Experimental results

## NaNiP3O9 (Pcca, 112 atoms per cell, 298 K, diffraction)
Measured results
unit-cell volume: 1423 Å³, or 12.71 Å³ per atom

## CaMgNiH4 (cubic, P213, 28 atoms per cell, powder, diffraction)
Measured results
unit-cell volume: 304.8 Å³, or 10.89 Å³ per atom

## BaCu9Si4 (I4/mcm, Z = 4, diffraction)
Measured results
unit-cell volume: 788.7 Å³, or 14.08 Å³ per atom

## Li3Sb (hexagonal Na3As (D0_18) type, P63/mmc, Z = 2, high-temperature modification)
Measured results
unit-cell volume: 160 Å³, or 19.99 Å³ per atom

## TbNi3Ga2 (alloy, P6/mmm, Z = 3, 30 K, neutron powder diffraction)
Measured results
unit-cell volume: 270 Å³, or 15.00 Å³ per atom

## Zr2Ag (MoSi2 type, I4/mmm, Z = 2)
Measured results
unit-cell volume: 126.5 Å³, or 21.08 Å³ per atom

## C5H10O3N2 (P212121, Z = 4, 295 K, diffraction)
Measured results
unit-cell volume: 693.7 Å³, or 8.67 Å³ per atom

## InP (cubic, F-43m, Z = 4, single crystal)
Measured results
unit-cell volume: 202.3 Å³, or 25.28 Å³ per atom

## BeMo3 (A15, Pm-3n, Z = 2)
Measured results
unit-cell volume: 116.9 Å³, or 14.62 Å³ per atom

## Ru (P63/mmc, 2 atoms per cell, powder, 293 K, X-ray diffraction)
Measured results
unit-cell volume: 27.14 Å³, or 13.57 Å³ per atom

## Sc (hcp, P63/mmc, 2 atoms per cell)
Measured results
unit-cell volume: 49.84 Å³, or 24.92 Å³ per atom

## TaRhTe4 (Pmn21, 24 atoms per cell, powder XRD)
Measured results
unit-cell volume: 620.6 Å³, or 25.86 Å³ per atom